Q: What does r2SCAN + spin-orbit coupling give for holes in Cs<sub>2</sub>Te<sub>2</sub> in Pbam (remark: The undoped crystal's own electrons and holes change the coefficient by 10 μV/K or more up to 10¹⁸ per cm³ at 900 K, and the second set's often at heavier doping and lower temperature too. Those values hang on the gap, and on giving electrons and holes the same relaxation time. r2SCAN usually makes a gap too narrow. HSE06 gives these bands a gap of 1.74 eV)?
A: The highest power factor over relaxation time (with a coefficient of at least 100 microvolt per K, 300 K) is 5.4 ×10¹⁰ W/(m K² s).

Task: estimate the r2SCAN result for Sc<sub>3</sub>Mn<sub>3</sub>Se<sub>8</sub> in R-3m.
Answer: electron density of states mass 1.9 m_e, effective density of conduction states at 300 K 6.4e+19 per cm³, distance to the next conduction band of its spin 1.24 eV, hole mass 1.4 m_e, hole density of states mass 2.1 m_e and effective density of valence states at 300 K 7.6e+19 per cm³

Q: What does r2SCAN give for α-V<sub>3</sub>S (remark: without LO-TO splitting)?
A: The highest zone-center phonon frequency is 458 cm⁻¹.

Task: estimate the r2SCAN+rVV10 with HSE06 band edges result for F on O's site in Rb2(OH)Br in P21/m.
Answer: zero phonon line (hole capture at charge -1) 3.49 eV, relaxation energy (hole capture at charge -1) 1.31 eV, mean phonon energy (hole capture at charge -1) 25 meV, lower bound on the Huang Rhys factor (hole capture at charge -1) 52.9, classical barrier to nonradiative capture (hole capture at charge -1) 0.91 eV and emission peak if radiative (hole capture at charge -1) 2.18 eV

Q: What does r2SCAN with HSE06 band edges give for a Li-for-Mg substitution in ordered Mg<sub>0.5</sub>Cd<sub>0.25</sub>Zn<sub>0.25</sub>S in I-42m (in the growth that favours it most)?
A: The formation energy with Fermi level at valence band top (charge +1) is 0.67 eV, the formation energy with Fermi level at valence band top (charge 0) is 1.12 eV and the formation energy with Fermi level at valence band top (charge -1) is 1.99 eV.

Task: estimate the HSE06 result for 4H-metallic silver (+2% biaxial strain in the (0001) plane, other dimensions held).
Answer: lowest optical phonon at the zone centre (negative if imaginary) 43.62 cm⁻¹

Task: estimate the r2SCAN result for NiSrPN in P4/nmm.
Answer: permittivity at 633 nm (ε1) 5.5 and permittivity at 633 nm (ε2) 1.8

Q: What does RPBE give for L12 Rh<sub>3</sub>Nb?
A: The volume is 15.0 Å³ per atom.
When Rh3Nb (Pm-3m) is measured, the volume is 14.34 Å³/atom (diffraction).

Q: What does r2SCAN give for Ti<sub>3</sub>NiS<sub>6</sub> in P-31c?
A: The mean Bader basin volume (Ni) is 10.3 Å³, the mean Bader basin volume (Ti) is 8.9 Å³ and the mean Bader basin volume (S) is 22.4 Å³.

Q: What does r2SCAN+rVV10 with HSE06 band edges give for monolayer MoTe2 on Y(10-10) (remark: the sheet didn't stay whole; this method failed a lab check: a barrier's change between two contacts, against spectra)?
A: The electron barrier is 0.752 eV and the hole barrier is 0.624 eV.

Task: estimate the r2SCAN+U result for La12Ni6O25 in C222.
Answer: electrons per atom (filled shells, O 2p) 4.9 and band centre from the Fermi level (filled shells, O 2p) -2.84 eV

Task: estimate the r2SCAN result for AlPd<sub>3</sub>Li in Cmcm.
Answer: interband ε2 (3 eV) 10 and interband ε2 (5 eV) 4.7

Task: estimate the r2SCAN result for InNi<sub>4</sub>Y<sub>4</sub> in C2/m.
Answer: formation energy -0.41 eV per atom

Task: estimate the r2SCAN+rVV10 result for Ag2HgCl6 in P21/c.
Answer: energy above hull 25 meV/atom, cohesive energy 2.30 eV/atom, density 4.76 g/cm³ and formation energy with spin-orbit coupling -0.637 eV/atom

Task: estimate the HSE06 with r2SCAN's spin-orbit shift result for 1L-InSe/1L-BiITe.
Answer: calculated upper sheet's gap 2.39 eV

Task: estimate the r2SCAN result for Pb<sub>2</sub>PtRb in Cmcm.
Answer: states at the Fermi level 0.41 per eV per atom